Calculated properties

Zr$_{6}$O (P$\bar{3}$1c) was studied in r2SCAN, where its computed band gap equals 0.00 eV. Cs2TlRhF6 (Fm-3m) was studied in r2SCAN, where its computed band gap equals 2.53 eV. Within HSE06, hexagonal dilithium peroxide is found to have a computed band gap of 4.69 eV. When it is measured, the optical gap is 3.0 eV (powder, 295 K, UV/Vis diffuse reflectance). A (110) slab of Sr$_{3}$Au$_{2}$Sn (P4/mmm) (8.0 Å thick layer) was studied in HSE06, where its computed band gap equals 0.00 eV. C$_{3}$H$_{3}$N$_{7}$O$_{3}$ (P$\bar{1}$) (-0.8% biaxial strain parallel to (100)) was studied in HSE06+D3, where its computed band gap equals 4.41 eV. Within HISS+SOC, Ba$_{2}$SrCa (F$\bar{4}$3m) is found to have a computed band gap of 0.00 eV. Within HSE06, Na$_{2}$SnGeO$_{5}$ (P4/nmm) is found to have a computed band gap of 3.74 eV. Within PBEsol, Ru3Al2Si (Cmmm) is found to have a computed band gap of 0.00 eV. Within HSE06, InGaSe$_{3}$ (Cc) is found to have a computed band gap of 1.76 eV. Within HSE06, K$_{5}$CuI$_{4}$ (I4/mmm) is found to have a computed band gap of 2.28 eV. Within HISS, VMo$_{4}$ (R$\bar{3}$m) is found to have a computed band gap of 0.00 eV. AgCuCl$_{4}$ (C2/c) was studied in HSE06, where its computed band gap equals 1.53 eV.